{"compound": "double perovskite Ba2YSbO6", "space_group": "Fm-3m", "system": "+2.25% shear strain between [110] and [001]", "method": "r²SCAN", "remark": "doubtful", "hole mass (harmonic mean over directions) [m_e]": 1.372}
{"compound": "RbSb", "space_group": "P21/c", "experiment": "RbSb (P212121): formation enthalpy -100 kJ/mol (298.15 K, National Bureau of Standards selected value); RbSb (phase not stated): density 4.08 g/cm³ (X-ray)", "method": "r2SCAN+rVV10", "energy above hull [meV/atom]": 0.0, "cohesive energy [eV/atom]": 2.38, "density [g/cm³]": 4.16, "formation energy with spin-orbit coupling [eV/atom]": -0.572}
{"compound": "Pd6Cu2Al", "space_group": "Fmmm", "method": "r²SCAN", "resistivity times mean free path along worst axis [×10⁻¹⁶ Ω m²]": 11.5}
{"compound": "Cs2KMnF6", "space_group": "I4/mmm", "method": "r2SCAN + SOC", "orbital moments (spins along c, Mn) [μB]": -0.027}